At the PBEsol+SOC level, AuCa (Cmcm, No. 63) shows an a-axis resistivity at 300 K of 25 μΩ cm, a b-axis resistivity at 300 K of 22 μΩ cm and a ρ (I ∥ c) at 300 K of 12 μΩ cm.

At the DFT-r2SCAN level, D03 GaFe3 shows a DOS near E_F (about ±0.2 eV) of 0.945 states/eV per atom, an average Fermi velocity of 2.921 10⁵ m/s, a spin polarization near E_F of -65.44 % and a max. atomic spin moment m_s of 2.698 μB. When GaFe3 (Fm-3m) is measured, the ordered moment is 1.7 μB (for Fe).

At the DFT-HSE06 level, BiCa4AsO (I4mm, No. 107) shows a theoretical band gap of 1.7 eV.

At the DFT-r2SCAN level, RuMn3Sc2 (P6_3/mmc, No. 194) shows a per-atom electron population of the occupied Sc(3d) states of 1.9, an occupied Sc 3d band center relative to the Fermi level of -1.81 eV, a per-atom electron population of the occupied Mn(3d) states of 5.7, an occupied Mn 3d band center relative to the Fermi level of -2.91 eV, a per-atom electron population of the occupied Ru(4d) states of 7.6 and an occupied Ru 4d band center relative to the Fermi level of -2.37 eV.

At the DFT-r2SCAN level, PtMgCa (Pnma, No. 62) shows a largest phonon frequency in the Brillouin zone of 281 cm-1, an average phonon frequency ⟨ω⟩ of 158 cm-1, a Debye characteristic temperature from the first moment of the phonon spectrum of 303 K, a largest frequency gap in the phonon band structure of 33 cm-1, a zero-point vibrational energy (ZPVE) of 29.3 meV atom⁻¹ and a specific heat at constant volume at 298 K of 0.272 J/g·K.

At the r²SCAN+rVV10 level, Ca5SbP2 (I4/mcm) shows a separation of the two highest valence bands in the VBM spin channel of 0.00 eV.

At the DFT-HSE06 level, FeCuYRaO5 (P4mm, No. 99) shows a theoretical band gap of 2.6 eV.

At the rVV10 level, an ultrathin sheet of PtS2Cl2 (C2/m, No. 12) (2 layers thick) shows a cleavage energy E_cl of 0.4 J/m^2.